Calculated properties

Compound; Symmetry; Case; experiment; Functional; Calculated band gap Eg [eV]
Ra2LaI2Br5; P21/m; -; -; HSE06 hybrid DFT; 4.29
LiZnN; F-43m; +1.5% biaxial strain in the (111) plane; unstrained LiZnN (F-43m): band gap = 1.98 eV (photoacoustic spectroscopy); GLLB-SC; 1.31
LuTaC; P3m1, No. 156; -; -; r2SCAN+rVV10; 0.00
ScAlN2; R-3m; (10-10) surface, 5.3 Å film; -; HSE06 hybrid DFT; 1.66
Zn₂P₂Se₆; P3̄1c, No. 163; -; -; r2SCAN+rVV10; 1.67
ordered AlP₀.₅As₀.₅; P3m1, No. 156; -; -; GW (G0W0 from PBE); 2.37
GeSiS4; I-4; +2.4% uniaxial strain along [110]; -; WC; 1.96
Tl₃SbBr₆; Fm3̄m, No. 225; at 6 GPa; -; HSEsol; 0.00